At the r2SCAN+rVV10 level, KNaRuBr6 [P312] shows an average volume per atom of 32 Å3/atom.
Experimentally, GaF3 (R-3c) has a volume of 11.77 Å³/atom (293 K, diffraction). According to r²SCAN, cubic gallium fluoride (GaF<sub>3</sub>) [Fd-3m, no. 227] has an average volume per atom of 16 Å3/atom.
Experiment gives UMoO6 (P21/c) a volume of 16.21 Å³/atom (diffraction). According to r²SCAN, UMoO6 [P21/c] has an average volume per atom of 17 Å3/atom.
At the rev-vdW-DF2 level, ZnV2O2F8 [C2/m] (at 1 GPa) shows an average volume per atom of 14 Å3/atom.
According to GGA-PBEsol, trigonal Co<sub>2</sub>BiO<sub>6</sub> [P-31m, no. 162] has an average volume per atom of 11 Å3/atom.
According to GGA-PBEsol, hexagonal InYAl [P-62m, no. 189] has an average volume per atom of 23 Å3/atom.
At the r2SCAN+rVV10 level, ferrielectric CIPS shows an average volume per atom of 21 Å3/atom.
At the r²SCAN level, orthorhombic Ca<sub>3</sub>NiP<sub>4</sub> [Immm, no. 71] shows an average volume per atom of 21 Å3/atom.